| Compound | Symmetry | System | Functional | Remark | Result | measured |
|---|---|---|---|---|---|---|
| Hf4ZnIn2 | Cmmm | - | r2SCAN | - | electric field gradient Vzz at Zn -1.00 ×10²¹ V/m²; quadrupole asymmetry parameter for zinc 0.40; size of the Zn NMR quadrupolar coupling CQ 2.94 MHz; position of the highest-frequency peak in the zinc NQR spectrum 0.857 MHz; electric field gradient Vzz at In -5.27 ×10²¹ V/m²; quadrupole asymmetry parameter for indium 0.82 | - |
| MgZrNiZn | F-43m, No. 216 | - | r2SCAN | - | average Mg Bader charge 1.56 e; average Zr Bader charge 1.28 e; average Ni Bader charge -1.67 e; average Zn Bader charge -1.17 e | - |
| La2Ni15Ag2 | R-3m, No. 166 | - | r²SCAN+SOC | - | magnetocrystalline anisotropy energy per unit volume 0.75 MJ/m³; magnetocrystalline anisotropy energy 0.080 meV per magnetic atom; anisotropy field 6.2 T; hardness parameter κ 3.19; theoretical maximum energy product 19 kJ/m³; spin magnetization 0.31 T | - |
| Mg2FeRh4Sn | P4/mmm, No. 123 | - | r2SCAN | - | V/N 14.7 Å^3/atom | - |
| sodium manganese trichloride (NaMnCl3) | R-3, No. 148 | - | HSE06 | - | magnitude of the largest Mn magnetic moment within atomic spheres 4.51 μB | - |
| RbAgH2Cl4 | I222 | - | r²SCAN+rVV10 | - | energy above the ground-state hull 32 meV/atom; E_coh 2.79 eV atom⁻¹; crystallographic density Dx 3.07 g/cm^3 | - |
| Hg2Cd4S3Se3 | P3m1, No. 156 | 2 GPa | PBEsol | - | V/N 25.7 Å^3/atom | - |
| α-aluminium oxide | R-3c, No. 167 | Be substituting for Al | HSE06 | - | full width at half maximum of the emission band at 300 K for electron capture at charge 0 0.83 eV | - |
| LaAuIn5 | P4/mmm, No. 123 | - | r2SCAN | - | R(450 nm) 65 %; R(550 nm) 66 %; R(633 nm) 71 %; R(650 nm) 71 % | - |
| Rh2GaAl8 | C2/m, No. 12 | - | r2SCAN | - | elastic modulus c11 218 GPa; elastic modulus c12 91.3 GPa; elastic modulus c13 75.4 GPa; elastic modulus c22 165 GPa; elastic modulus c23 81.3 GPa; elastic modulus c33 239 GPa | - |
| Li4MnSn2Se7 | Cc | - | r²SCAN+rVV10 | - | average Li Bader charge 0.88 e; average Mn Bader charge 1.14 e; average Sn Bader charge 1.32 e; average Se Bader charge -1.04 e | - |
| LaInS2 | R-3m | +1.5% biaxial strain in the (0001) plane | WC | - | computed band gap Eg 1.56 eV | - |
| KSb4F13 | I-4, No. 82 | - | HSE06 | - | electronic contribution to the dielectric constant 2.51; refraction index 1.58; birefringence 0.006; normal-incidence reflectance below the band gap 0.051; αel 23.2 Å³ per formula unit | - |
| Nb6Ir7Al16 | Fm-3m, No. 225 | - | r2SCAN | - | Nb 4d PDOS at EF (states/eV/Nb atom) 0.88; Ir 5d PDOS at EF (states/eV/Ir atom) 0.29; Al 3p PDOS at EF (states/eV/Al atom) 0.19 | - |
| FeSiP3O11 | R-3c, No. 167 | - | r²SCAN+U | - | vibrational contribution to the free energy at 50 K 101 meV/atom; vibrational contribution to the free energy at 100 K 100 meV/atom; vibrational contribution to the free energy at 200 K 94 meV/atom; vibrational contribution to the free energy at 298 K 82 meV/atom; vibrational contribution to the free energy at 600 K 16 meV/atom; vibrational contribution to the free energy at 1000 K -122 meV/atom | - |
| Tl2AgAlF6 | Fm-3m | - | r2SCAN | - | E_form -2.60 eV atom⁻¹ | - |
| La2PI2 | P-3m1, No. 164 | - | r²SCAN+rVV10 | - | La 5d PDOS per atom integrated over occupied states 2.0; La 4f PDOS per atom integrated over occupied states 0.2; occupied La 4f band centre relative to EF -2.55 eV; P 3p PDOS per atom integrated over occupied states 3.8; occupied P 3p band centre relative to EF -2.62 eV; I 5p PDOS per atom integrated over occupied states 5.2 | - |
| Zr2Mo3Si4 | P21/c | - | r2SCAN | - | Zr 4d PDOS per atom integrated over occupied states 3.2; occupied Zr 4d band centre relative to EF -2.95 eV; Mo 4d PDOS per atom integrated over occupied states 5.5; occupied Mo 4d band centre relative to EF -2.96 eV; Si 3p PDOS per atom integrated over occupied states 2.8; occupied Si 3p band centre relative to EF -4.12 eV | - |
| B2 PdAl | Pm-3m, No. 221 | Sn substituting for Pd, doped with 6.25% tin | HSE06 | - | D(E) averaged from about 0.4 eV below to about 0.4 eV above EF 0.235 states/eV per atom | - |
| NaTmS2 | R-3m | - | MACE-MPA-0 (machine-learned potential) | - | V/N 22.5 Å^3/atom | volume 21.88 Å³/atom (293 K, diffraction) |
| Si2TeSe3 | Cm | - | r²SCAN and r²SCAN+rVV10 | signs depend on the cell's orientation | EO coefficient r11 -0.83 pm/V; EO coefficient r33 -0.32 pm/V; EO coefficient r51 0.29 pm/V; EO coefficient r23 -0.21 pm/V; EO coefficient r53 -0.13 pm/V; EO coefficient r31 -0.08 pm/V | - |
| rhombohedral arsenic(III) telluride | - | 2D slab, 1L | LDA | - | CBM effective mass 0.06 m₀ | - |
| Ac2AgIn3 | Cm, No. 8 | - | r2SCAN | - | electric field gradient Vzz at Ag 4.23 ×10²¹ V/m²; quadrupole asymmetry parameter for silver 0.56 | - |
| barium ethanedioate (BaC2O4) | P-1, No. 2 | - | r2SCAN | - | electron effective mass along an axis tilted 28 degrees from [10−1] 2.1 m₀; electron effective mass along an axis tilted 12 degrees from [111] 3.6 m₀; effective mass of electrons (15° from the normal to the a–c plane) 22 m₀ | - |